DFT results

Cu3S2 (P-421m, tetragonal) by r²SCAN => shear modulus 30.9 GPa, Young's modulus 84.2 GPa, Poisson ratio 0.36, density 5.53 g/cm³, hydrostatic bulk modulus 101 GPa, universal anisotropy index 0.17
Al3Hf5N (P63/mcm, hexagonal) by GGA-PBEsol => shear modulus 85 GPa, Young's modulus 210 GPa
Co4Sc5Sn (P4/mmm, tetragonal) by r²SCAN => shear modulus 56.5 GPa, Young's modulus 141 GPa, Poisson ratio 0.25, density 5.66 g/cm³, hydrostatic bulk modulus 92.1 GPa, universal anisotropy index 0.10
CdNi (P4/mmm, tetragonal) by r²SCAN => shear modulus 49 GPa, Young's modulus 131 GPa
Sc6SbAs5 (C2/m) by r²SCAN => shear modulus 56.0 GPa, Young's modulus 138 GPa, Poisson ratio 0.24, density 4.98 g/cm³, hydrostatic bulk modulus 87.3 GPa, universal anisotropy index 0.45
BiPdSb (F-43m, cubic) by r²SCAN+rVV10 => shear modulus 21.3 GPa, Young's modulus 59.3 GPa, Poisson ratio 0.39, density 9.79 g/cm³, hydrostatic bulk modulus 92.5 GPa, universal anisotropy index 1.1
Fe2Pd8Te (C2/m, monoclinic) by r²SCAN => shear modulus 39.6 GPa, Young's modulus 110 GPa, Poisson ratio 0.38, density 10.8 g/cm³, hydrostatic bulk modulus 156 GPa, universal anisotropy index 1.1
AuNScZr2 (P4/mmm, tetragonal) by r²SCAN => shear modulus 98.6 GPa, Young's modulus 245 GPa, Poisson ratio 0.24, density 8.44 g/cm³, hydrostatic bulk modulus 158 GPa, universal anisotropy index 0.15
BaInSnSr (Amm2, orthorhombic) by r²SCAN => shear modulus 19.9 GPa, Young's modulus 48.7 GPa, Poisson ratio 0.23, density 4.96 g/cm³, hydrostatic bulk modulus 29.5 GPa, universal anisotropy index 0.21
Ag4Hg3Se9Sn2 (P1, triclinic) by r²SCAN+rVV10 => shear modulus 9.9 GPa, Young's modulus 27.2 GPa, Poisson ratio 0.37, density 6.79 g/cm³, hydrostatic bulk modulus 33.8 GPa, universal anisotropy index 2.0
MnZnZr2 (P4/mmm, tetragonal) by r²SCAN => shear modulus 40.7 GPa, Young's modulus 107 GPa, Poisson ratio 0.31, density 6.75 g/cm³, hydrostatic bulk modulus 92.4 GPa, universal anisotropy index 1.4
Cu2Mg3RhY3 (P-62m, hexagonal) by r²SCAN => shear modulus 18.6 GPa, Young's modulus 51.2 GPa, Poisson ratio 0.37, density 4.95 g/cm³, hydrostatic bulk modulus 68.0 GPa, universal anisotropy index 0.37
Bi3InS6 (P21/m, monoclinic) by r²SCAN+rVV10 => shear modulus 16 GPa, Young's modulus 42 GPa
MgNiO8P2Sr (P-1, triclinic) by r²SCAN+U => shear modulus 44.7 GPa, Young's modulus 114 GPa, Poisson ratio 0.27, density 3.94 g/cm³, hydrostatic bulk modulus 72.8 GPa, universal anisotropy index 1.5
β-O2Sb (C2/c, monoclinic) by r²SCAN => shear modulus 74.7 GPa, Young's modulus 180 GPa, Poisson ratio 0.21, density 6.61 g/cm³, hydrostatic bulk modulus 94.9 GPa, universal anisotropy index 1.1 [lab value: bulk modulus = 105 GPa (powder, 296 K, synchrotron XRD in a diamond anvil cell); O2Sb (orthorhombic, Pna21): density = 6.64 g/cm³ (298 K)]
Al3O7SrY (Cmm2, orthorhombic) by r²SCAN => shear modulus 58.7 GPa, Young's modulus 151 GPa, Poisson ratio 0.29, density 3.96 g/cm³, hydrostatic bulk modulus 118 GPa, universal anisotropy index 0.49